LuFeSi (space group P-62m) was studied in DFT-PBEsol, where its mean atomic volume equals 15.8 Å³/atom.
Within BEEF-vdW, ordered CdS0.5Se0.25Te0.25 (space group #160) (+1.5% uniaxial strain parallel to [1-100]) is found to have a mean atomic volume of 30.2 Å³/atom.
Within DFT-r2SCAN, La6InGe2S14 (space group #143) is found to have a mean atomic volume of 24.1 Å³/atom.
Within optB86b-vdW, Mg2Ti (space group #164) is found to have a mean atomic volume of 19.9 Å³/atom.
Within DFT-r2SCAN, Rb3ClBr2 (space group #164) is found to have a mean atomic volume of 39.7 Å³/atom.
Cu3In2Sb4 (space group #143) was studied in r²SCAN+rVV10, where its mean atomic volume equals 25.5 Å³/atom.
When TlS (I4/mcm) is measured, the volume is 25.76 Å³/atom (diffraction). TlSe-type TlS was studied in r²SCAN+rVV10, where its mean atomic volume equals 25.8 Å³/atom.
Within vdW-DF-cx, NaCaScF6 (space group #143) is found to have a mean atomic volume of 11.3 Å³/atom.
Within DFT-r2SCAN, SmAuCd (space group #189) is found to have a mean atomic volume of 23.4 Å³/atom.
SrPaS3 (space group #62) was studied in DFT-r2SCAN, where its mean atomic volume equals 24.9 Å³/atom.
In4BAs5 (space group #160) was studied in DFT-HSE06, where its mean atomic volume equals 25.6 Å³/atom.
Within DFT-r2SCAN, CaCSbF (space group #6) is found to have a mean atomic volume of 18.8 Å³/atom.
Within SevenNet-l3i5 (machine-learned potential), Zn2Sn2BiAsSb2 (space group #1) (-2.4% uniaxial strain parallel to [001]) is found to have a mean atomic volume of 31.5 Å³/atom.
W3As4 (space group C2/m) was studied in DFT-r2SCAN, where its mean atomic volume equals 17.5 Å³/atom.
Within DFT-r2SCAN, CsNa3Hg (space group #11) is found to have a mean atomic volume of 43.0 Å³/atom.
RhPtP (space group #216) was studied in DFT-r2SCAN, where its mean atomic volume equals 14.6 Å³/atom.